DFT results

PET-MAD-S 1.6 (machine-learned potential) gives Zr2CSi [Pmmn, No. 59] a lowest optical phonon frequency at Γ (imaginary shown as negative) of 89.52 cm⁻¹.
MACE-MPA-0 (machine-learned potential) predicts that SiAs2O7 [P63/m, No. 176] has a lowest optical phonon frequency at Γ (imaginary shown as negative) of -29.82 cm⁻¹.
In experiments on unstrained LiF (Fm-3m), the thermal conductivity is 14.2 W/(m K) (295 K, experimental value quoted from Sirdeshmukh's Alkali Halides handbook) and the thermal conductivity is 11.3 W/(m K) (300 K). PBEsol gives LiF [Fm-3m] (+2% uniaxial strain along [001]) a lowest optical phonon frequency at Γ (imaginary shown as negative) of 254.8 cm⁻¹, an average lattice thermal conductivity at 300 K of 11.96 W/(m K), a phonon thermal conductivity κ_ph in the plane normal to c at 300 K of 12.51 W/(m K), a κ_L along the c axis at 300 K of 10.85 W/(m K) and a Tr(κ_L)/3 at 300 K with zero isotopic mass variance of 12.04 W/(m K).
revPBE predicts that NbIr3 [Pm-3m] has a lowest optical phonon frequency at Γ (imaginary shown as negative) of 131.6 cm⁻¹.
r2SCAN gives Re2W3 [R-3m, No. 166] a lowest optical phonon frequency at Γ (imaginary shown as negative) of 122.7 cm⁻¹.
MACE-MPA-0 (machine-learned potential) gives AlNiRhTi [P4mm, No. 99] a lowest optical phonon frequency at Γ (imaginary shown as negative) of 130.9 cm⁻¹.
PBEsol predicts that Mo2NbW [P2/m, No. 10] has a lowest optical phonon frequency at Γ (imaginary shown as negative) of 160.3 cm⁻¹.
LDA predicts that anatase TiO2 (+1% biaxial strain in the (001) plane) has a lowest optical phonon frequency at Γ (imaginary shown as negative) of 141.8 cm⁻¹.
PBEsol predicts that MoO3 [Pm-3m] (on the lattice of ReO3) has a lowest optical phonon frequency at Γ (imaginary shown as negative) of -332.9 cm⁻¹.
PBEsol predicts that wurtzite MgTe (-1.2% biaxial strain in the (0001) plane) has a lowest optical phonon frequency at Γ (imaginary shown as negative) of 34.94 cm⁻¹ and a direction-averaged optical dielectric constant of 5.584.
EAM (force field) predicts that L10 AlTi (+3% biaxial strain in the (001) plane) has a lowest optical phonon frequency at Γ (imaginary shown as negative) of 272.0 cm⁻¹.
PBE predicts that AlB2-type ScB2 has a lowest optical phonon frequency at Γ (imaginary shown as negative) of 415.3 cm⁻¹.
MEAM (force field) predicts that V2Ni [Fm-3m] (at 12 GPa) has a lowest optical phonon frequency at Γ (imaginary shown as negative) of 242.9 cm⁻¹.
In the lab, CuAlO2 (R-3m) at ambient pressure shows an electronic permittivity of 5.1 (single crystal, in the basal plane, fit to refractive-index dispersion from interference fringes). In the lab, CuAlO2 (delafossite, R-3m) at ambient pressure shows a thermal conductivity of 3.5 W/(m K) (298 K) and a thermal conductivity of 3.5 W/(m K) (298 K, bulk material). PBEsol predicts that delafossite CuAlO2 [R-3m] (at 4 GPa) has a lowest optical phonon frequency at Γ (imaginary shown as negative) of 152.1 cm⁻¹, a direction-averaged optical dielectric constant of 5.709, an average lattice thermal conductivity at 300 K of 69.67 W/(m K), a phonon thermal conductivity κ_ph in the plane normal to c at 300 K of 65.61 W/(m K), a κ_L along the c axis at 300 K of 77.80 W/(m K) and a Tr(κ_L)/3 at 300 K with zero isotopic mass variance of 70.73 W/(m K).
PBE+D3(BJ) predicts that Pb3Ca [Pm-3m, No. 221] has a lowest optical phonon frequency at Γ (imaginary shown as negative) of 44.40 cm⁻¹.
PBEsol predicts that W2TaTi [P4mm, No. 99] has a lowest optical phonon frequency at Γ (imaginary shown as negative) of 110.8 cm⁻¹, a phonon-induced electrical resistivity parallel to the basal plane at 300 K of 15.43 μΩ cm, a phonon contribution to the c-axis resistivity at 300 K of 21.43 μΩ cm, a λ of 0.745 and an electron mean free path λ (300 K) of 4.034 nm.
PBEsol gives Pb3S2Se [P-3m1, No. 164] (+1.5% uniaxial strain along [0001], other dimensions held) a lowest optical phonon frequency at Γ (imaginary shown as negative) of 42.44 cm⁻¹.
Experiment gives Al2MgO4 (Fd-3m) a thermal conductivity of 15 W/(m K) (ceramic). PBEsol gives normal spinel Al2MgO4 a lowest optical phonon frequency at Γ (imaginary shown as negative) of 254.3 cm⁻¹, an average lattice thermal conductivity at 300 K of 34.39 W/(m K) and a Tr(κ_L)/3 at 300 K with zero isotopic mass variance of 34.81 W/(m K).
PBEsol gives AgCuAl2 [Fm-3m] a lowest optical phonon frequency at Γ (imaginary shown as negative) of 92.94 cm⁻¹.
PET-OMAD-S (machine-learned potential) predicts that KO3Br [R3m, No. 160] has a lowest optical phonon frequency at Γ (imaginary shown as negative) of 89.83 cm⁻¹.
In experiments on BN (hexagonal (α-BN), P63/mmc), the thermal conductivity is 2.9 W/(m K) (along c). In experiments on BN (hexagonal, P63/mmc), the thermal conductivity is 400 W/(m K) (in the basal plane, 298 K, bulk, approximate). In experiments on BN (zinc blende, F-43m), the thermal conductivity is 7.4 W/(cm K) (300 K, highest experimentally achieved). PET-OMat-S (machine-learned potential) predicts that w-BN [P63mc, No. 186] has a lowest optical phonon frequency at Γ (imaginary shown as negative) of 456.4 cm⁻¹, an average lattice thermal conductivity at 300 K of 629.2 W/(m K), a phonon thermal conductivity κ_ph in the plane normal to c at 300 K of 650.3 W/(m K), a κ_L along the c axis at 300 K of 586.9 W/(m K) and a Tr(κ_L)/3 at 300 K with zero isotopic mass variance of 1170 W/(m K).
PET-OMAD-S (machine-learned potential) gives AlTa2Ti [P4/mmm, No. 123] a lowest optical phonon frequency at Γ (imaginary shown as negative) of 110.9 cm⁻¹.
PBE gives ordered Sc0.5In0.5N [P4/mmm, No. 123] a lowest optical phonon frequency at Γ (imaginary shown as negative) of 147.6 cm⁻¹.
PBEsol gives tetragonal AuCsI3 perovskite a lowest optical phonon frequency at Γ (imaginary shown as negative) of 25.52 cm⁻¹.
As measured, NiScSb (F-43m) has a thermal conductivity of 8.1 W/(m K) (295 K, measured total). PBEsol gives half-Heusler NiScSb [F-43m, No. 216] a lowest optical phonon frequency at Γ (imaginary shown as negative) of 206.2 cm⁻¹, an average lattice thermal conductivity at 300 K of 15.29 W/(m K) and a Tr(κ_L)/3 at 300 K with zero isotopic mass variance of 15.78 W/(m K).
LDA predicts that HgCdSTe [P3m1] has a lowest optical phonon frequency at Γ (imaginary shown as negative) of 22.01 cm⁻¹.
PET-OMat-S (machine-learned potential) predicts that Al3NP2 [P3m1, No. 156] (on the lattice of Ga3NP2) has a lowest optical phonon frequency at Γ (imaginary shown as negative) of 94.66 cm⁻¹.
EAM (force field) gives TiW4 [R-3m, No. 166] a lowest optical phonon frequency at Γ (imaginary shown as negative) of 136.6 cm⁻¹.
PET-OMat-S (machine-learned potential) gives In3BN4 [R-3m, No. 166] a lowest optical phonon frequency at Γ (imaginary shown as negative) of -613.1 cm⁻¹.
EAM (force field) gives AlCuTi [I4mm, No. 107] (remark: doubtful: it relaxed to a cell whose proportions differ from the given one's by over 8%) a lowest optical phonon frequency at Γ (imaginary shown as negative) of 160.3 cm⁻¹.
CHGNet 0.3.0 (machine-learned potential) gives L12 PdCu3 [Pm-3m] (+0.8% biaxial strain in the (001) plane) a lowest optical phonon frequency at Γ (imaginary shown as negative) of 97.80 cm⁻¹.
MACE-MPA-0 (machine-learned potential) predicts that TiNbN2 [P-6m2, No. 187] has a lowest optical phonon frequency at Γ (imaginary shown as negative) of 216.1 cm⁻¹.